Simulation summary

r²SCAN+U gives Ba3Fe2InO8 [P-3m1] a hydrostatic pressure coefficient of the energy gap of 1.0 meV/GPa, a calculated band gap volume deformation potential of -0.09 eV, a calculated change in the smallest direct energy gap per unit volumetric strain of -0.54 eV, a fractional change in magnetic moment per fractional change in volume of 0.06 and a hydrostatic bulk modulus of 92.6 GPa.
hybrid DFT (HSE06) predicts that the (100) facet of CaTl2I4 [C2/m, #12] (13.0 Å film) (remark: doubtful: the cells may differ in a second way, such as a distortion that only some of them made, so their differences needn't come from the stated change) has a calculated lowest direct bandgap of 3.557 eV.
DFT (PBEsol) predicts that In5GaAsPSb4 [Cm] (-0.5% uniaxial strain along [100]) has a lowest q = 0 optical phonon frequency ν_opt (minus sign if imaginary) of 30.36 1/cm.
optB88-vdW gives Li2SnPbSe3 [Cm, #8] an average electron effective mass of 0.22 m0.
GW (G₀W₀@r²SCAN) gives SnGeSe2 [Pmc21, #26] a calculated minimum direct energy gap of 1.62 eV, a spectral weight of the quasiparticle peak at the VBM of 0.77, a quasiparticle residue at the bottom of the conduction band of 0.78, a calculated Eg^SOC of 1.22 eV and a calculated lowest direct bandgap including spin-orbit interaction of 1.56 eV.
r²SCAN with HSE06 band edges predicts that an oxygen vacancy defect in Ca(OH)Cl [P63mc, #186] (remark: further charges may be stable) has a transition level ε(2+/0) measured from the VBM of 2.46 eV and a transition level ε(2+/0) measured down from the CBM of 4.43 eV.
r²SCAN+U+rVV10 predicts that Rb2MnSnCl6 [Fm-3m, #225] has a mean atomic volume of 29 Å^3/atom.
DFT (r2SCAN) predicts that L12 CrPt3 [Pm-3m, #221] (+3% biaxial strain in the (110) plane) has a density of states N(E) averaged over approximately EF ± 0.2 eV of 1.220 states/eV per atom, an average Fermi velocity of 3.291 10⁵ m/s, a spin polarization around the Fermi energy of 50.08 % and a maximum atom-resolved spin moment of 2.995 μB. Experiment gives unstrained CrPt3 (Pm-3m) an ordered moment of 2.88 μB (for Cr, polarized neutron diffraction).
DFT (r2SCAN) predicts that Nb2MoCr [P4/mmm] has a reflectivity (450 nm) of 58 %, a reflectivity (550 nm) of 59 %, a reflectivity (633 nm) of 58 % and a reflectivity (650 nm) of 58 %.
r²SCAN+rVV10 predicts that Cd2GeAs4(001) on WO3(001) has a work of separation (WoS) of 0.31 J/m2, a shortest nearest-neighbor distance across the interface of 1.78 Å and an interface dipole potential of -1.88 eV.
r²SCAN+rVV10 shifted to the HSE06 gap gives C26H20B2Br2N4O4 [P-1, #2] a zero-frequency electronic refractive index of 1.96, an electronic dielectric constant of 3.84, a 589 nm refractive index of 2.20, a long-wavelength Δn of 0.695, a Δn at 589 nm of 1.096 and a direct absorption onset at α = 1 μm⁻¹ of 1.90 eV.
r²SCAN+rVV10 predicts that MgZnInBr5 [C2/c, #15] has an abs(CQ) for Zn of 3.78 MHz, a max. NQR freq. (Zn) of 1.13 MHz, an electric field gradient Vzz at In of 5.20 ×10²¹ V/m², an In quadrupolar asymmetry parameter ηQ of 0.01, an abs(CQ) for In of 97.0 MHz and a max. NQR freq. (In) of 16.2 MHz.